First-principles data

According to DFT (r2SCAN), orthorhombic LiMnH₃ (Pmmn) has a volume per atom of 7.1 Å^3/atom.
At the DFT (r2SCAN) level, orthorhombic MnFe₂Ge₃ (Cmmm) shows a photon-energy span of the hyperbolic band of 0.00 eV, a chroma C* of 4, a lightness in CIE L*a*b* colour space of 77.2, an a* (+ red, − green) of -1, a CIELAB b* of 3 and a minimum plasma frequency over polarization directions of 2.65 eV.
In experiments on Ca (Fm-3m), the shear modulus is 7.35 GPa, the Young's modulus is 19.6 GPa (α (fcc)), the Poisson's ratio is 0.31 (polycrystal, 295 K), the C11 is 28 GPa and the C12 is 16 GPa (single crystal). According to DFT (r2SCAN), fcc calcium has an aggregate shear modulus of 9.09 GPa, an isotropic Young's modulus of 23.3 GPa, a polycrystalline Poisson's ratio ν of 0.282, an elastic constant C11 of 22.6 GPa, an elastic constant C12 of 15.4 GPa and an elastic constant C13 of 15.4 GPa.
According to r2SCAN+rVV10, triclinic Y₆FeI₁₀ (P1̄) has an Y 4d orbital occupancy per atom of 2.0, an occupied Y 4d band centre relative to the VBM of -2.68 eV, a Fe 3d orbital occupancy per atom of 6.9, an occupied Fe 3d band centre relative to the VBM of -1.36 eV, an I 5p orbital occupancy per atom of 5.3 and an occupied I 5p band centre relative to the VBM of -3.95 eV.
According to DFT (r2SCAN), Sc2Pt2SbAs (Pm) has an energy above hull (E_hull) of 23 meV per atom, a cohesive energy Ec of 5.40 eV atom⁻¹, a D_calc of 9.22 g/cc and a spin-orbit-corrected formation energy per atom of -1.250 eV atom⁻¹.
At the DFT (r2SCAN) level, tetragonal La₃Fe₂Ge₂N₃ (I4/mmm) shows a G of 64.4 GPa, an E of 165 GPa, a transverse contraction ratio of 0.28, a D_calc of 7.05 g/cc, a bulk modulus B of 125 GPa and an elastic anisotropy index Aᵁ of 0.33.
According to DFT (r2SCAN), orthorhombic CsPbRhF₆ (Imma) has an electron effective mass of 2.30 m_e.
According to r2SCAN+U, tetragonal manganese orthostannate (Mn₂SnO₄) (P4₃22) has a D_calc of 5.52 g/cc and an E_hull (compound itself excluded from the hull) of -23 meV per atom.